First-principles data

* Lu₂OF₄ (Pmc2₁), site: Lu1: an estimate of Ce³⁺'s light (PBEsol ΔSCF and a learned potential's force constants) estimated width of each of Ce³⁺'s two emission bands at 300 K 178 meV